AmTe2O5Br [I4/mmm] by DFT-HSE06 -> computed band gap 3.01 eV
CuMnHfS4 [Imma] by DFT-HSE06 -> computed band gap 0.40 eV
1T-hafnium diselenide, uniaxial [0001] strain of +2%, laterally clamped by HSE06+D3(BJ) -> computed band gap 1.16 eV [experiment: unstrained HfSe2 (P-3m1): band gap 1.1 eV]
tetragonal NbNiSi (niobium nickel silicide) [No. 129] by DFT-PBEsol -> computed band gap 0.00 eV
monoclinic As$_{4}$B$_{2}$Ga$_{3}$Sb [No. 8], with the lattice vectors of In$_{3}$B$_{2}$As$_{4}$Sb by PBEsol+D3(BJ) -> computed band gap 0.00 eV
KUSe4 [C2/m] by DFT-HSE06 -> computed band gap 1.52 eV
rhombohedral Zr$_{2}$PbB (zirconium lead boride) [No. 166], with the lattice vectors of Zr$_{2}$GaB by r2SCAN+rVV10 -> computed band gap 0.00 eV
monoclinic C$_{8}$H$_{16}$MnN$_{6}$O$_{8}$ [No. 14] by DFT-HSE06 -> computed band gap 4.71 eV
tetragonal Ba$_{6}$Fe$_{25}$S$_{27}$ (barium iron sulfide) [No. 115] by DFT-HSE06 -> computed band gap 0.91 eV
tetragonal BeGeLi$_{2}$S$_{4}$ [No. 82] by DFT-HSE06 -> computed band gap 3.89 eV
VCl3 [P-1] by DFT-HSE06 -> computed band gap 2.85 eV [experiment: VCl3 (R-3): band gap 2.08 eV (film, 1 layer, 4.3 K, scanning tunnelling spectroscopy)]
orthorhombic Ca$_{3}$AlSb$_{3}$ (calcium aluminum antimonide) [No. 62] by DFT-HSE06 -> computed band gap 0.81 eV [experiment: band gap 0.65 eV]
monoclinic CaO$_{11}$P$_{2}$Ta$_{2}$ [No. 15] by DFT-HSE06 -> computed band gap 5.02 eV
triclinic C$_{14}$H$_{20}$N$_{2}$O$_{3}$S [No. 2] by DFT-HSE06 -> computed band gap 4.09 eV
glaserite-type LuO$_{8}$Rb$_{3}$V$_{2}$ by DFT-HSE06 -> computed band gap 4.99 eV
monoclinic Tl$_{3}$ErTm$_{2}$Te$_{6}$ (thallium erbium thulium telluride) [No. 12] by DFT-HSE06 (remark: 4f levels left out) -> computed band gap 0.97 eV
tetragonal CaZnCu intermetallic [No. 129] by DFT-HSE06 -> computed band gap 0.00 eV
antiperovskite tetramanganese nitride by HISS -> computed band gap 0.00 eV
β-Ag$_{8}$Se$_{6}$Sn, at the r²SCAN equilibrium geometry by HLE17 (remark: it relaxed far from the starting structure) -> computed band gap 0.56 eV [experiment: band gap 0.82 eV]
1T-niobium disulphide by rMS-RPBEl -> computed band gap 0.00 eV [experiment: NbS2 (phase not stated): band gap 0 eV (a metal, no gap)]
tetragonal Ba$_{2}$CaCeCu$_{2}$Gd$_{2}$O$_{14}$Ti$_{2}$ [No. 99] by r2SCAN+U -> computed band gap 0.41 eV
ThPd2Si2 [I4/mmm] by DFT-HSE06 -> computed band gap 0.00 eV
rhombohedral AsIn$_{3}$Se$_{3}$ [No. 160] by r2SCAN+rVV10 -> computed band gap 1.04 eV
LaCoSi3 [Cmmm] by DFT-r2SCAN -> computed band gap 0.00 eV